First-principles data

According to r²SCAN, Sr3Hg2In9 (Immm) has a volume of 27.9 Å³/atom.
At the DSH level, LiScPtSi (F-43m) (+2% biaxial strain parallel to (001)) shows a theoretical band gap of 1.25 eV.
According to r²SCAN, LiNO3 (R-3c) has a mean Bader basin volume (Li) of 3.2 Å³, a mean Bader basin volume (N) of 5.2 Å³ and a mean Bader basin volume (O) of 12.9 Å³.
At the r2SCAN+rVV10 level, La3Al2O7 (I4/mmm) shows an energy of formation of -3.56 eV/atom.
At the r2SCAN+rVV10 with HSE06 band edges level, substitutional C on the N site (CN) in PNF2 (Cmc2_1) (at the defect's most favorable μ limit) shows a formation energy with Fermi level at valence band top (charge +1) of 2.42 eV, a formation energy with Fermi level at valence band top (charge 0) of 3.08 eV and a formation energy with Fermi level at valence band top (charge -1) of 6.66 eV.
At the r²SCAN level, Tm2Al3Si2 (C2/m) shows a states at the Fermi level of 0.26 per eV per atom.
According to r2SCANh, Ag12Hg5PdGe6S24 (P1) has a theoretical band gap with spin-orbit coupling of 1.11 eV and an energy above competing phases of 24 meV/atom.
According to DFT-LDA, Bi2Se3 (dibismuth triselenide) (R-3m) has a volume of 27.2 Å³/atom. Experiment gives it a volume of 28.38 Å³/atom (diffraction).
At the r2SCAN+U level, NiTiF6 (Fm-3m) shows a volume of 14.4 Å³/atom.
According to r²SCAN, Sr5Si3H (I4/mcm) has a field gradient Vzz (H) of 0.07 ×10²¹ V/m², a field gradient's asymmetry (H) of 0.00, a quadrupole coupling size (H) of 0.0046 MHz and a highest NQR line (H) of 0.0034 MHz.
According to r²SCAN, Ti2Ag (I4/mmm) (temp. 300 K) has a frequency below which heat is carried (50%) of 79 cm-1 and a frequency below which heat is carried (90%) of 211 cm-1.
At the r²SCAN level, ordered Ba0.5Sr0.5Au2 (Immm) shows an absorption of a small sphere in water (400 to 700 nm) of 22 μm²/μm³ and an absorption of a small sphere in water (700 to 1350 nm) of 13 μm²/μm³.
According to PET-MAD-S 1.6 (machine-learned potential), the (110) facet of Ag5Al2 (I4/mmm) (8.7 Å thick layer) has a surface energy of 1.01 J/m2.
According to r2SCAN+rVV10, P63/mmc AuSn(0001) on Fm-3m DyH2(111) has a shortest distance across of 2.82 Å.
At the r²SCAN level, AgCuF4 (P2_1/c) (temp. 300 K) shows a median free path (heat carriers) of 7.5 nm, a median speed (heat carriers) of 2.1 km/s and a median lifetime (heat carriers) of 3.3 ps.
According to r2SCAN+rVV10, the (0001) surface of RuTa3S6 (P6322) has a work function of 4.40 eV.
At the rVV10 level, Li2TeCl6 (P-31m) shows a mean electron mass of 0.98 m_e.
At the PET-OMat-S (machine-learned potential) level, Ti3Ni2Al (P4/mmm) shows an elastic constant C44 of 63.96 GPa, a Poisson's ratio (Hill average) of 0.349, a longitudinal speed of sound in a polycrystal of 5.804 km/s, a transverse speed of sound in a polycrystal of 2.792 km/s and an elastic Debye temperature of 383.4 K.
At the r²SCAN level, LaPd4In2 (I4/mmm) shows a plasma energy (a) of 5.3 eV and a plasma energy (c) of 5.2 eV.
At the r²SCAN level, Hf2Pd3Au4 (C2/m) shows a mean Bader charge (Hf) of 1.91 e, a mean Bader charge (Pd) of -0.45 e and a mean Bader charge (Au) of -0.62 e.
At the r²SCAN level, AcMg2Ag (Cmcm) shows an interband ε2 (0.5 eV) of 65, an interband ε2 (0.75 eV) of 49, an interband ε2 (1 eV) of 34, an interband ε2 (1.25 eV) of 33, an interband ε2 (1.5 eV) of 31 and an interband ε2 (2 eV) of 22.
According to r²SCAN, α-diboron trioxide (temp. 600 K) has a frequency below which heat is carried (50%) of 150 cm-1 and a frequency below which heat is carried (90%) of 763 cm-1.
According to r²SCAN, NaAlF4 (sodium aluminum tetrafluoride) (P2_1/c) has a distance to the next valence band of 0.06 eV.
According to DFT-LDA, Cs2PbHgCl6 (Fm-3m) (ε_[111] = -1.2%, uniaxial) has a theoretical smallest direct gap of 1.970 eV.